Calculated properties

ScZrTi₂As₂ (I4mm, No. 107)
functional: r2SCAN meta-GGA
plasma energy: 2.17 eV
√⟨v_F²⟩: 3.00 ×10⁵ m/s
product of electrical resistivity ρ and carrier mean free path λ: 33.2 ×10⁻¹⁶ Ω m²
ω_p,min: 1.70 eV
maximum plasma energy ħω_p: 2.37 eV
ρ_0λ along the best axis: 28.5 ×10⁻¹⁶ Ω m²

HgBe2Se3 (C2221)
functional: DD-r2SCANH with spin-orbit coupling
DD-r2SCANH minimum direct gap minus fundamental gap: 0.00 eV

Cs₂HgF₄ (I4/mmm, No. 139), valence-band holes
functional: r2SCAN with spin–orbit coupling
peak τ-scaled power factor σS²/τ at 300 K: 22 ×10¹⁰ W/(m K² s)
peak τ-scaled power factor σS²/τ at 600 K: 49 ×10¹⁰ W/(m K² s)
peak τ-scaled power factor σS²/τ at 900 K: 65 ×10¹⁰ W/(m K² s)

Sc₃RuAg₂ (P4/mmm, No. 123), +2% axial strain in the [001] direction
functional: vdW-DF3-opt2
density of electronic states g(E) within roughly 0.2 eV on either side of the Fermi level: 0.742 states/eV per atom
E_strained − E_unstrained: 1.905 meV atom⁻¹
longitudinal stress in uniaxial tension (+) or compression (−): 1.350 GPa

SrTe₃ (P4/mmm, No. 123)
functional: r2SCAN+rVV10
density of states at the Fermi level with spin-orbit coupling: 0.30 per eV per atom

SrPd5Te2 (Immm)
functional: r2SCAN meta-GGA
Pd 4d electron count per atom (filled states): 9.4
E_F-referenced center of mass of the occupied Pd 4d partial DOS: -2.67 eV
Te 5s electron count per atom (filled states): 1.7
E_F-referenced center of mass of the occupied Te 5s partial DOS: -12.68 eV
Te 5p electron count per atom (filled states): 4.3
E_F-referenced center of mass of the occupied Te 5p partial DOS: -4.59 eV

Sr₂Ir₃As₄ (Fmmm, No. 69)
functional: r2SCAN meta-GGA
real dielectric function ε_1(633 nm): 16
imaginary part of the dielectric constant at a wavelength of 633 nm: 12

Sr₆YCr(BO₃)₆ (R-3, No. 148)
functional: r2SCAN+U
E above hull: 0.0 meV atom⁻¹
theoretical density: 4.31 g/cm^3

AgTlTe (Pnma, No. 62)
functional: DFT (PBEsol)
remark: without LO-TO splitting
highest Γ-point phonon frequency: 141 cm-1

amorphous SiO₂/HfO₂ interface modified by an oxide layer of 75 at.% Y and 25 at.% Li on a cation basis
functional: r2SCAN meta-GGA
remark: a learned potential made the glass
ΔV_th: -0.529 V
increase in total thickness (Δd): 2.15 Å
energy per cation relative to the crystalline oxide: -0.243 eV

Ba3CaO4 (Amm2)
functional: r2SCAN meta-GGA
V_zz at the Ca nucleus: -2.20 ×10²¹ V/m²
(V_xx − V_yy)/V_zz at the Ca site: 0.31
magnitude of the Ca quadrupole coupling constant: 2.17 MHz
frequency of the uppermost Ca NQR line: 0.460 MHz

RbAgHfSeS₂ (P2₁/m, No. 11)
functional: r2SCAN+rVV10
V_zz at the Rb nucleus: -3.02 ×10²¹ V/m²
(V_xx − V_yy)/V_zz at the Rb site: 0.85
magnitude of the Rb quadrupole coupling constant: 9.73 MHz
frequency of the uppermost Rb NQR line: 5.43 MHz
V_zz at the Ag nucleus: -1.66 ×10²¹ V/m²
(V_xx − V_yy)/V_zz at the Ag site: 0.86

Rb₃LaPm₂Te₆ (C2/m, No. 12)
functional: r2SCAN+rVV10
effective mass of holes in the b direction: 0.45 m₀
hole eff. mass (a direction): 0.45 m₀
m_h* (⊥ ab plane): 2.5 m₀

trigonal CaMg₂N₂(0001)/4H SiC(0001)A interface
functional: r2SCAN+rVV10
shortest interfacial contact distance: 1.83 Å

La₀.₄₁Hf₀.₂₄Nb₀.₁₈Ti₀.₁₇Ox glass
functional: r2SCAN+rVV10
remark: a learned potential made the glass
density (d): 6.338 g/cm^3
elastic modulus: 96.026 GPa
average cation coordination: 6.415
bond length (mean): 2.250 Å
ΔE_form: -3.548 eV/atom

alpha-scandium
functional: HSE06+D3
volume per atom: 23.6 A^3/atom
experiment: volume 24.81 Å³/atom (diffraction)

ScMgAu₂ (Fm-3m, No. 225)
functional: r2SCAN meta-GGA
formation energy per atom: -0.78 eV/atom

C8H24F6N7NiP (P-1)
functional: r2SCAN+rVV10
C24: 2.8 GPa
C25: -1.4 GPa
C26: 2.5 GPa
C34: -0.3 GPa
C35: 0.0 GPa
C36: -2.5 GPa

Y₂CoPt₃Ga₄ (P-4m2, No. 115)
functional: r2SCAN meta-GGA
mean Y Bader volume: 15.5 Å^3
mean Co Bader volume: 15.0 Å^3
mean Pt Bader volume: 25.2 Å^3
mean Ga Bader volume: 14.4 Å^3

Hf₄AlSi (I422, No. 97)
functional: r2SCAN meta-GGA
L*: 73
a* value: 2
yellowness (b*): -2
C*: 3

Li₃AlH₄ (P-3m1, No. 164), spin-unpolarized
functional: r2SCAN+rVV10
computed VBM–CBM gap: 0.00 eV

Sc₂TaRu₅Si₂ (P4/mbm, No. 127)
functional: r2SCAN meta-GGA
Si 3p electron count per atom (filled states): 2.7
E_F-referenced center of mass of the occupied Si 3p partial DOS: -4.20 eV

PtAsP (P2₁/c, No. 14)
functional: r2SCAN meta-GGA
plasma energy: 1.00 eV
√⟨v_F²⟩: 3.80 ×10⁵ m/s
product of electrical resistivity ρ and carrier mean free path λ: 200 ×10⁻¹⁶ Ω m²
ω_p,min: 0.88 eV
maximum plasma energy ħω_p: 1.09 eV
ρ_0λ along the best axis: 176 ×10⁻¹⁶ Ω m²

α-quartz SiO2 (P3221), +1.5% uniaxial strain along [0001]
functional: GAM
E_strained − E_unstrained: 0.610 meV atom⁻¹
longitudinal stress in uniaxial tension (+) or compression (−): 1.512 GPa

ScInTe₃ (C2/m, No. 12), (20-1) facet
functional: r2SCAN meta-GGA
surface energy: 0.12 J/m²

BaInCrF₆ (P3m1, No. 156)
functional: r2SCAN+U
E above hull: 44 meV atom⁻¹
theoretical density: 5.18 g/cm^3

ZrSSe (Pmn2₁, No. 31)
functional: HSE06+D3(BJ)
computed largest energy gap near the Fermi level: 1.410 eV
computed E_LUMO − E_HOMO: 1.410 eV
experiment: ZrSSe (P-3m1): band gap 1.46 eV (single crystal, n-type, approximate)

ordered ZnS₀.₅Se₀.₅ (Cm, No. 8)
functional: HISS
computed largest energy gap near the Fermi level: 3.019 eV
computed E_LUMO − E_HOMO: 3.019 eV

PbBi₂CdO₆ (R3, No. 146)
functional: r2SCAN shifted to the HSE06 gap
direct absorption onset at α = 1 μm⁻¹: 3.05 eV
computed onset–gap separation (E_onset − E_gap): 0.12 eV
direct absorption onset at α = 10 μm⁻¹: 3.44 eV
α at 589 nm (direct transitions only): 0.00 per μm
theoretical maximum power conversion efficiency of a 0.5 μm thick solar cell from direct absorption: 3.7 %

GdI₃O₉ (P2₁/c, No. 14)
functional: PBEsol+SOC
net spin moment: 0.54 μ_B/atom

hexagonal NdGa₂(10-11)/orthorhombic Ag₂SeO₄(011) interface
functional: r2SCAN+rVV10
remark: this method failed a lab check: work of separation
work of separation: 2.15 J/m²

Rb₂NaLuBr₆ (Fm-3m, No. 225)
functional: r2SCAN+rVV10
electron DOS mass m_de: 0.38 m₀
CB effective density of states at 300 K: 5.9e+18 per cm³
CB1–CB2 separation: 0.08 eV
effective mass (holes): 1.7 m₀
m_dh*: 6.8 m₀
effective valence band density of states (300 K): 4.5e+20 per cm³